Calculated properties

Calculations on the (110) intermetallic CaZr4Zn5 surface (#123) (4.7 Å thick film) with r2SCAN+SOC yield an E_vac − EF of 3.70 eV.

Calculations on lanthanum nickel oxide (La2NiO4) (#64) with r2SCAN+U yield an elastic shear modulus of 70.3 GPa and an E of 181 GPa.

Calculations on MnZnSeS (#160) with DFT-r2SCAN yield a max. phonon frequency of 325 1/cm, a frequency of the highest longitudinal optical (LO) mode at the Γ point of 325 1/cm, a mean vibrational frequency of 178 1/cm, a Debye characteristic temperature from the first moment of the phonon spectrum of 342 K, a largest phonon DOS gap of 38 1/cm and a vibrational zero-point energy of 33.1 meV per atom.

Calculations on AlB2-type chromium diboride ((0001) biaxial strain, ε∥ = +2%, ε⊥ = 0) with PBEsol+DMFT yield a largest long-lived d-shell local moment in the paramagnetic state of 0.908 Bohr magnetons, a maximum equal-time d-shell moment of 2.078 Bohr magnetons and a quasiparticle mass enhancement of 2.082.

With DFT-r2SCAN, we obtain for HfB12 (Fm-3m) (at 600 K) a frequency at which the normalised accumulated lattice thermal conductivity reaches 50% of 438 1/cm and a frequency at which the normalised accumulated lattice thermal conductivity reaches 90% of 695 1/cm.

Calculations on europium magnesium neptunium oxide (Eu2MgNpO6) (#12) with r2SCAN+U yield a Vzz at the Mg nucleus of 1.87 ×10²¹ V/m², a (Vxx − Vyy)/Vzz at the Mg site of 0.24, an absolute value of the nuclear quadrupole coupling constant of magnesium of 9.01 MHz and a highest nuclear quadrupole resonance frequency of magnesium of 2.67 MHz.

With DFT-r2SCAN, we obtain for the Cd 3d XPS peak of Cd8Te7Se (#216) (reference: cadmium, in space group 194) a VBM-referenced binding energy (BE) of 404.62 eV, a core-level binding energy shift of -0.58 eV, an initial-state term of the binding energy shift ΔEB of -1.41 eV and a screening contribution to ΔEB of 0.83 eV.

With DFT-r2SCAN, we obtain for manganese ruthenium arsenide (MnRu2As) (#225) a CIE L* of 76, an a* of -1, a CIELAB yellow-blue coordinate b* of -2 and a C* of 2.

Calculations on barium platinum telluride (BaPtTe2) (#127) with DFT-r2SCAN yield a formation energy of -1.19 eV per atom.

With r2SCAN+rVV10, we obtain for thallium erbium sulfide (TlErS2) (#166) a DOS effective mass md* of the conduction band of 2.1 mₑ, an effective density of states for electrons at T = 300 K of 7.5e+19 cm^-3, an E_CB2 − E_CB1 of 0.27 eV, a hole effective mass of 0.36 mₑ, a hole density-of-states effective mass of 0.41 mₑ and an effective valence band density of states (300 K) of 6.7e+18 cm^-3.

With r2SCAN+rVV10, we obtain for hexagonal YSi2(10-10) with a tetragonal Ti4O5(001) overlayer a W_sep of 1.87 J m-2, a shortest film–substrate distance of 2.47 Å and a contact potential Vc of -2.49 eV.

With Stillinger-Weber (force field), we obtain for 9R-zinc monosulfide a volume per atom of 19.7 Å^3/atom. When ZnS (10-layer polytype, P63mc) is measured, the volume is 19.76 Å³/atom (diffraction).